First-principles data

Crystal  Space group  System  Functional  Remark  Result  measured
ytterbium phosphide (YbP5)  P21, #4  -  r2SCAN  -  second-order elastic constant C11 147 GPa; second-order elastic constant C12 26.3 GPa; second-order elastic constant C13 23.1 GPa; second-order elastic constant C22 100 GPa; second-order elastic constant C23 33.4 GPa; second-order elastic constant C33 95.8 GPa  -
lithium iridium boride (LiIrB)  Fddd, #70  -  r2SCAN  -  color coordinate L* 72; a* 0.00; b* (CIELAB color) -2; CIELAB chroma C* 2  -
Ba10SrCa6  C2/m  -  r2SCAN  -  g(EF) 0.98 per eV per atom  -
palladium silver telluride (Pd6Ag5Te)  Immm, #71  -  r2SCAN  -  ε′(633 nm) -7.7; imaginary part of the dielectric constant at a wavelength of 633 nm 16  -
Sc4IrCu3 intermetallic  P4/mmm, #123  -  r2SCAN  -  λ at the reflectance dip 450 nm; reflectance at the local minimum of the reflection spectrum 30 %  -
Ba2Pt4AgGa3 intermetallic  P-4m2, #115  -  r2SCAN  -  shear modulus 16.4 GPa; Young's modulus (Y) 46.6 GPa; Poisson's ratio (μ) 0.42; crystallographic density Dx 10.7 g/cm3; bulk modulus 93.9 GPa; universal elastic anisotropy index 3.6  -
yttrium thorium silicide (YThSi2)  Cmcm, #63  (010) slab  r2SCAN  -  WF 2.9 eV  -
calcium lanthanum iron oxide (CaLa2FeO6)  C2/m, #12  -  r2SCAN+U  -  cell volume per atom 13 Å³ per atom  -
SrNiPdZn intermetallic  R3m, #160  -  r2SCAN  -  shear modulus 28.3 GPa; Young's modulus (Y) 73.5 GPa; Poisson's ratio (μ) 0.30; crystallographic density Dx 6.38 g/cm3; bulk modulus 58.8 GPa; universal elastic anisotropy index 1.9  -
calcium magnesium phosphide (Ca2MgP2)  Cmc21, #36  -  r2SCAN  -  mean net atomic charge of Ca from Bader analysis 1.43 e; mean net atomic charge of Mg from Bader analysis 1.58 e; mean net atomic charge of P from Bader analysis -2.23 e  -
C10H15N9Zn  P-1  -  HSE06  -  calculated energy band gap 3.2 eV  -
Ba2SiTe4  P21/m, #11  strontium dopant on a barium site (site 2 of 2), 1 in every 8 substituted  r2SCAN+SOC  -  substitution energy 0.6 eV  -
Au8Zn3In2 intermetallic  Cmmm, #65  -  HSE06  -  calculated energy band gap 0.0 eV  -
mercury gallium selenide (HgGa2Se2)  R-3m, #166  -  r2SCAN+rVV10 shifted to the HSE06 gap  -  refractive index extrapolated to infinite wavelength 2.77; optical permittivity ε_opt 7.66; optical constant n at 589 nm 3.15; optical birefringence (λ → ∞) 0.015; 589 nm birefringence 0.114; threshold energy for direct absorption of 1 per micrometer 2.07 eV  -
TiPd3 intermetallic  I4/mmm, #139  fixed VPd3 cell  AM05  -  calculated energy band gap 0.0 eV  -
OsTeSe(100)  P213, #198  -  r2SCAN  -  E_surf 1.1 J m-2  -
Mn2Al3  P4132  -  r2SCAN  -  magnetic moment 0.0 Bohr magnetons per atom  -
Ag4Au5Zn  P2/m  +0.5% uniaxial strain along [100]  PBEsol  -  cell volume per atom 17 Å³ per atom  -
NiPSe3  R-3  -  r2SCAN+rVV10  -  Vzz at the Ni nucleus 0.26 ×10²¹ V/m²; asymmetry parameter of the electric field gradient at Ni 0.16; magnitude of e²qQ/h at the Ni site 1.02 MHz; highest nuclear quadrupole resonance frequency of nickel 0.514 MHz; Vzz at the P nucleus -0.82 ×10²¹ V/m²; asymmetry parameter of the electric field gradient at P 0.03  -
lanthanum rhodium gold antimonide (La2Rh3AuSb4)  P-4m2, #115  -  r2SCAN  -  unit-cell parameter a 4.635 angstrom; unit-cell edge length c 10.43 angstrom  -
hafnium nickel silicide (Hf2Ni2Si3)  Cmcm, #63  -  r2SCAN with the coupling to phonons  -  electronic specific heat coefficient γ calculated with r2SCAN 8.88 mJ/(mol K²)  -
SrPtGe2  Cmcm  -  r2SCAN  -  color coordinate L* 72; a* 3; b* (CIELAB color) 1; CIELAB chroma C* 3  -
lanthanum palladium platinum silicide (LaPdPtSi)  P4/nmm, #129  -  r2SCAN  -  unscreened Drude plasma energy 4.46 eV; smallest eigenvalue of the unscreened plasma frequency tensor 4.26 eV; first (lowest) plasmon energy 12.38 eV; αs (opaque sample) 48 %; visible light transmission (VLT) through a 10 nm film 31 %; hyperbolic bandwidth 0.00 eV  -
cubic MgRh2O4(100) grown on cubic SrS(100)  -  -  r2SCAN+rVV10  -  work of interfacial separation 1.77 J m-2; shortest nearest-neighbor distance across the interface 2.29 angstrom; interface dipole potential 1.79 eV  -
HfCu4Zn  F-43m  neutral Hf-on-Cu antisite, 24-atom cell, from the pure elements  PET-OMat-S (machine-learned potential)  -  energy of formation 1.7 eV  -
Sc6Pd5Ga intermetallic  Cmmm, #65  -  r2SCAN  -  cell volume per atom 18 Å³ per atom  -
HfSiC2(010)  Pmc21, #26  t_film = 6.2 Å  LDA  doubtful: it includes the strain energy of another functional's geometry  E_surf 2.3 J m-2  -
Hf2Fe2Ir2GaAl  P-4m2, #115  -  r2SCAN  -  E_hull 103 meV atom⁻¹; cohesive energy 5.97 eV/atom; crystallographic density Dx 13.58 g/cm3; heat of formation with spin-orbit effects included -0.626 eV/atom  -
LiRu2(P2O7)2  P-1, #2  99Ru Mössbauer effect  r2SCAN  -  ⟨δ⟩ relative to Ru metal -0.49 mm/s  -
hexagonal BaFeO3  -  -  r2SCAN+U  -  cell volume per atom 13 Å³ per atom  BaFeO3 (R3m): volume 13.08 Å³/atom (293 K, diffraction)
Sc3Ag8  C2/m  -  r2SCAN  -  cell volume per atom 18 Å³ per atom  -
antifluorite Mg2C  -  -  r2SCAN + spin-orbit coupling  The undoped crystal's own electrons and holes change the coefficient by 10 μV/K or more up to 10¹⁸ per cm³ at 900 K, and the second set's often at heavier doping and lower temperature too. Those values hang on the gap, and on giving electrons and holes the same relaxation time. r2SCAN usually makes a gap too narrow. HSE06 gives these bands a gap of 1.39 eV  undoped electrical conductivity over relaxation time at 600 K 0.00047 ×10¹⁸ per Ω m s; undoped electrical conductivity over relaxation time at 900 K 0.029 ×10¹⁸ per Ω m s  -